First-principles data

[HSE06] Tb(OH)2Cl in P21/m (remark: 4f levels left out): theoretical band gap Eg = 6.2 eV
[r2SCAN] Hf4Zn3Ga in Pmm2: theoretical band gap Eg = 0.0 eV
[LDA (VWN)] trigonal GST-147: theoretical band gap Eg = 0.2 eV; vs experimental value: GeSb4Te7 (amorphous): optical gap 0.5 eV (film, optical transmission)
[HSE06] Ba3Al2S6 in C2/c: theoretical band gap Eg = 4.0 eV
[M11] Sc2GaAlN4 in I-4, +2.4% isotropic strain within the (001) plane: theoretical band gap Eg = 8.9 eV
[HSE06] terbium antimonide (TbSb) in Fm-3m (remark: 4f levels left out): theoretical band gap Eg = 0.0 eV
[r²SCAN+rVV10] C20H18 in C2: theoretical band gap Eg = 3.1 eV
[PBEsol] Sc4TiCd5 in P4/mmm, +1% biaxial strain parallel to (110), zero out-of-plane strain: theoretical band gap Eg = 0.0 eV
[r2SCAN] Au2Sn2Bi in P4/mbm: theoretical band gap Eg = 0.0 eV
[HSE06] CsAgB2Br8 in P-3: theoretical band gap Eg = 4.7 eV
[HSE06] LiSrRhH6 in F-43m: theoretical band gap Eg = 4.3 eV
[HSE12s] HfPtS3Te in P3m1: theoretical band gap Eg = 0.8 eV
[PBEsol with ACBN0's U's] antifluorite potassium selenide, r2SCAN+rVV10 optimized structure: theoretical band gap Eg = 4.0 eV
[r2SCAN] Ag5Al2 in C2/c: theoretical band gap Eg = 0.0 eV
[r²SCANh] Tl3CuNb2Se12 in P21/c, r2SCAN+rVV10 optimized structure: theoretical band gap Eg = 1.7 eV
[HSE06+D3(BJ)] SNF in P-421c, at 1 GPa: theoretical band gap Eg = 4.8 eV
[HSE06] TiSi39C40 in Pm: theoretical band gap Eg = 2.6 eV
[HSE06+D3(BJ)] TiSnS2Se2 in P-3m1: theoretical band gap Eg = 0.8 eV
[HSE06] GeSi2 in Pbam: theoretical band gap Eg = 1.5 eV
[r2SCAN] Cd2(PO4)F in C2/c: theoretical band gap Eg = 3.1 eV
[r²SCAN0] chalcopyrite copper indium diselenide in I-42d, uniaxial ε_[110] = +1.6%, ε⊥ = 0: theoretical band gap Eg = 1.6 eV; vs experimental value: unstrained CuInSe2 (chalcopyrite, I-42d): band gap 1.04 eV (300 K)
[LC-ωPBE+SOC] Cu2InScO4 in C2/m, fixed Cu2InAlO4 cell: theoretical band gap Eg = 8.4 eV
[CAM-B3LYP] Rb2AgVS4 in Fddd, r2SCAN+rVV10 optimized structure: theoretical band gap Eg = 5.1 eV
[HSE06] In2Al3PAs4 in I-4m2, +3.6% [001]/[100] shear strain: theoretical band gap Eg = 1.7 eV
[HSE06] SnPO4 in C2/c: theoretical band gap Eg = 4.8 eV
[r2SCAN] Pr4Cu2Te3 in C2/m (remark: 4f levels left out): theoretical band gap Eg = 0.0 eV
[BLYP] MgLaIrGe2 in I-4m2, uniaxial ε_[001] = +3.6%, ε⊥ = 0: theoretical band gap Eg = 0.0 eV
[r²SCAN+rVV10] LaBiIn2Te4 in P2/m: theoretical band gap Eg = 0.0 eV
[r2SCAN] La6PuO12 in R-3: theoretical band gap Eg = 1.0 eV
[rev-vdW-DF2] monazite lanthanum phosphate: theoretical band gap Eg = 4.7 eV; vs experimental value: optical gap 8.0 eV (host exciton creation energy near 10 K)
[r2SCAN] SrSi7As10 in P1: theoretical band gap Eg = 1.0 eV
[HSE06] A-site-ordered perovskite DyCu3Fe4O12 (remark: 4f levels left out): theoretical band gap Eg = 2.1 eV